Crystal; Space group; Case; Functional; Result; measured
Cs₂Na₃I₅; C2/m; -; r2SCAN+rVV10; formation energy -1.6 eV per atom; -
Y4RuAg3; P4/mmm; -; r²SCAN; resistivity times mean free path along worst axis 13.7 ×10⁻¹⁶ Ω m²; -
CsCl-type IrAl; -; -; r²SCAN; formation energy -1.0 eV per atom; formation enthalpy = -185.5 kJ/mol (powder, direct synthesis calorimetry)
Ba₄PtO₆; R3̄c; vacancy-mediated barium self-diffusion, ion charge: 2, path: the easiest; HSE06 on a learned potential's paths; migration barrier 1.19 eV; -
CoAu2Ni2; I4mm; -; PBEsol+DMFT; "largest lasting moment of a d shell in the paramagnet 1.501 μB; largest instantaneous moment of a d shell 1.809 μB"; -
(101̄2)-oriented Mo₂Mn₃Si surface; P6₃/mmc; -; r2SCAN+rVV10; surface energy 2.9 J/m²; -
K₂Nd₂IrO₇; R3̄c; -; r²SCAN; formation energy -2.3 eV per atom; -
TlAgRhF₆; P312; -; r²SCAN; "electron density of states mass 14 m_e; effective density of conduction states at 300 K 1.3e+21 per cm³; distance to the next conduction band of its spin 2.21 eV; hole mass 5.8 m_e; hole density of states mass 5.2 m_e; effective density of valence states at 300 K 3e+20 per cm³"; -
(110)-oriented Sn₃GeSe₄ surface; P2/c; 10.5 Å film; HISS; calculated band gap 1.0 eV; -
Ra2PuTiO6; Fm-3m; -; r²SCAN; "electron density of states mass 32 m_e; effective density of conduction states at 300 K 4.5e+21 per cm³; distance to the next conduction band of its spin 0.00 eV; hole density of states mass 33 m_e; effective density of valence states at 300 K 4.7e+21 per cm³; distance to the next valence band of its spin 0.05 eV"; -
Ti₆Zn₅Al; Cmmm; -; r²SCAN; "mean Bader charge (Ti) 1.02 e; mean Bader charge (Zn) -1.03 e; mean Bader charge (Al) -0.93 e"; -
Ge₀.₆₈₇₅Si₀.₃₁₂₅/Ge₀.₈₄₃₇₅Si₀.₁₅₆₂₅, (001) orientation, at the in-plane lattice constant of Si₀.₂₅Ge₀.₇₅; -; -; HSE06+SOC; "electron barrier from the first layer into the second 0.135 eV; hole barrier from the first layer into the second -0.138 eV; calculated first layer's gap 0.902 eV; calculated second layer's gap 0.899 eV"; -
Ag₃TeS₄; I4̄2m; -; r2SCAN+rVV10; "colour CIELAB (L*) 65; colour CIELAB (a*) -6; colour CIELAB (b*) 2; colour CIELAB (C*) 6"; -
CrPt2Cd; P4/mmm; on the lattice of CrPt2Ag; LDA; "density of states within about 0.4 eV of the Fermi level 0.758 states/eV per atom; largest spin moment on one atom 1.899 μB"; -
PtGaSn; F4̄3m; -; r²SCAN; "interband ε2 (3 eV) 14; interband ε2 (5 eV) 5.9"; -
Mn15Si8O32; P1; -; r2SCAN+U; bulk modulus 123 GPa; -